crystal & space group & system & expt. & functional & remark & result \\
\hline
La2YZnO & P4/mmm, tetragonal & - & - & r2SCAN meta-GGA & - & convex hull distance ΔE_hull 106 meV per atom; energy of cohesion 4.59 eV/atom; density of states at the Fermi level 0.71 per eV per atom; bare electronic specific heat coefficient γ 8.40 mJ/(mol K²); ρ 6.21 g/cm³ \\
CaGa2Se2S2 & Cccm, orthorhombic & - & - & r2SCAN meta-GGA & - & phonon entropy at 50 K 28.0 J/(mol K); phonon entropy at 100 K 82.6 J/(mol K); phonon entropy at 200 K 171.5 J/(mol K); phonon entropy at 298 K 233.8 J/(mol K); phonon entropy at 600 K 351.4 J/(mol K); phonon entropy at 1000 K 438.9 J/(mol K) \\
ScPd5P & P4/mmm & - & - & PBEsol+DMFT & - & linear specific heat coefficient γ 4.767 mJ/(mol K²) \\
A15 Mo3Ir & - & - & - & r2SCAN meta-GGA & - & convex hull distance ΔE_hull 75 meV per atom; energy of cohesion 6.10 eV/atom; density of states at the Fermi level 1.10 per eV per atom; bare electronic specific heat coefficient γ 10.36 mJ/(mol K²); ρ 13.01 g/cm³; formation energy per atom including spin-orbit coupling -0.106 eV/atom \\
CoNiZn2 & I4/mmm, tetragonal & - & - & r2SCAN meta-GGA & - & convex hull distance ΔE_hull 60 meV per atom; energy of cohesion 3.19 eV/atom; density of states at the Fermi level 0.39 per eV per atom; bare electronic specific heat coefficient γ 3.64 mJ/(mol K²); ρ 8.65 g/cm³ \\
Pd6Pt2Cu & C2/m, monoclinic & - & - & r2SCAN meta-GGA & - & convex hull distance ΔE_hull 74 meV per atom; energy of cohesion 4.41 eV/atom; density of states at the Fermi level 1.23 per eV per atom; bare electronic specific heat coefficient γ 26.19 mJ/(mol K²); ρ 13.61 g/cm³; formation energy per atom including spin-orbit coupling 0.014 eV/atom \\
Mn2NiPd8 & C2/m, monoclinic & - & - & r2SCAN meta-GGA & - & convex hull distance ΔE_hull 40 meV per atom; energy of cohesion 4.23 eV/atom; density of states at the Fermi level 0.59 per eV per atom; bare electronic specific heat coefficient γ 15.2 mJ/(mol K²); ρ 10.54 g/cm³ \\
Gd2Ir3Ge5 & Ibam & - & - & r2SCAN meta-GGA & - & convex hull distance ΔE_hull 0.0 meV per atom; energy of cohesion 5.65 eV/atom; density of states at the Fermi level 0.34 per eV per atom; bare electronic specific heat coefficient γ 8.0 mJ/(mol K²); ρ 11.52 g/cm³; formation energy per atom including spin-orbit coupling -0.762 eV/atom \\
melt-quenched amorphous B-C (45 at.% C, balance B, ρ = 1.719 g/cm³) & - & - & - & r2SCAN+rVV10 & a learned potential made the glass & vibrational entropy at 300 K 0.951 k_B per atom; zero-point energy 131 meV per atom \\
Sr6RhAu2 & P21/c, monoclinic & - & - & r2SCAN meta-GGA & - & convex hull distance ΔE_hull 10 meV per atom; energy of cohesion 3.02 eV/atom; density of states at the Fermi level 0.54 per eV per atom; bare electronic specific heat coefficient γ 11.52 mJ/(mol K²); ρ 5.09 g/cm³; formation energy per atom including spin-orbit coupling -0.452 eV/atom \\
Ca8IrIn2 & C2/m, monoclinic & - & - & r2SCAN meta-GGA & - & convex hull distance ΔE_hull 41 meV per atom; energy of cohesion 2.95 eV/atom; density of states at the Fermi level 0.86 per eV per atom; bare electronic specific heat coefficient γ 22.2 mJ/(mol K²); ρ 3.61 g/cm³; formation energy per atom including spin-orbit coupling -0.352 eV/atom \\
Ti6VSb & Amm2, orthorhombic & - & - & r2SCAN meta-GGA & - & convex hull distance ΔE_hull 53 meV per atom; energy of cohesion 4.59 eV/atom; density of states at the Fermi level 0.83 per eV per atom; bare electronic specific heat coefficient γ 15.68 mJ/(mol K²); ρ 5.45 g/cm³; formation energy per atom including spin-orbit coupling -0.171 eV/atom \\
brownmillerite Sr2In2O5 & Ima2 & - & - & a learned potential, harmonic, on a structure that the potential relaxed and DFT didn't & - & edge ratio ν_high/ν_low of the lowest-lying vibrational band gap predicted by an ML potential (1 for a gapless spectrum) 1.05; zero-point energy from a machine-learned potential 52.9 meV per atom; vibrational entropy at 298 K by a learned potential 223.2 J/(mol K) \\
Rb3Ce2PaS6 & C2/m & - & - & r2SCAN+rVV10 & - & convex hull distance ΔE_hull 28 meV per atom; energy of cohesion 5.02 eV/atom; density of states at the Fermi level 0.57 per eV per atom; bare electronic specific heat coefficient γ 16.1 mJ/(mol K²); ρ 4.58 g/cm³; formation energy per atom including spin-orbit coupling -1.976 eV/atom \\
amorphous Zn76Hf24 oxide & - & - & - & r2SCAN+rVV10 & a learned potential made the glass & vibrational entropy at 300 K 2.81 k_B per atom; zero-point energy 59.4 meV per atom \\
Sr2Ge3O8 & C2/m & - & - & r2SCAN meta-GGA & - & phonon entropy at 50 K 16 J/(mol K); phonon entropy at 100 K 58 J/(mol K); phonon entropy at 200 K 156 J/(mol K); phonon entropy at 298 K 242 J/(mol K); phonon entropy at 600 K 434 J/(mol K); phonon entropy at 1000 K 592 J/(mol K) \\
Pt2Te & P63/mmc, hexagonal & - & - & r2SCAN meta-GGA & - & phonon entropy at 50 K 18.9 J/(mol K); phonon entropy at 100 K 51.9 J/(mol K); phonon entropy at 200 K 97.5 J/(mol K); phonon entropy at 298 K 126.3 J/(mol K); phonon entropy at 600 K 177.6 J/(mol K); phonon entropy at 1000 K 215.7 J/(mol K) \\
melt-quenched amorphous Ti-doped SiO2 (16 cation % Ti) & - & - & - & r2SCAN+rVV10 & a learned potential made the glass & vibrational entropy at 300 K 1.79 k_B per atom; zero-point energy 100 meV per atom \\
9R perovskite BaSiO3 & - & element: Si & BaSiO3 (P212121): heat capacity 90 J/(mol K) (298 K, National Bureau of Standards tables value) & r2SCAN, harmonic, at constant volume & - & r²SCAN-calculated harmonic lattice heat capacity C_v at 298 K 90.5 J/(mol K) \\
Sr2Pt4Ga3Al & P-4m2, tetragonal & - & - & r2SCAN meta-GGA & - & convex hull distance ΔE_hull 4 meV per atom; energy of cohesion 4.81 eV/atom; density of states at the Fermi level 0.54 per eV per atom; bare electronic specific heat coefficient γ 12.8 mJ/(mol K²); ρ 10.12 g/cm³; formation energy per atom including spin-orbit coupling -0.943 eV/atom \\
Sc2PtAl & P4/mmm, tetragonal & - & - & r2SCAN meta-GGA & - & convex hull distance ΔE_hull 66 meV per atom; energy of cohesion 5.24 eV/atom; density of states at the Fermi level 0.34 per eV per atom; bare electronic specific heat coefficient γ 3.20 mJ/(mol K²); ρ 7.03 g/cm³; formation energy per atom including spin-orbit coupling -0.898 eV/atom \\
TiZr2Zn3 & P4/mmm, tetragonal & - & - & PBEsol+DMFT & - & linear specific heat coefficient γ 3.096 mJ/(mol K²) \\
Mn5SiP2 & Immm, orthorhombic & - & - & r2SCAN meta-GGA & - & convex hull distance ΔE_hull 104 meV per atom; energy of cohesion 3.84 eV/atom; density of states at the Fermi level 0.52 per eV per atom; bare electronic specific heat coefficient γ 9.68 mJ/(mol K²); ρ 5.57 g/cm³ \\
Zr6BSb2 & P-62m & - & - & r2SCAN meta-GGA & - & convex hull distance ΔE_hull 0.0 meV per atom; energy of cohesion 5.75 eV/atom; density of states at the Fermi level 0.31 per eV per atom; bare electronic specific heat coefficient γ 6.57 mJ/(mol K²); ρ 7.17 g/cm³; formation energy per atom including spin-orbit coupling -0.699 eV/atom \\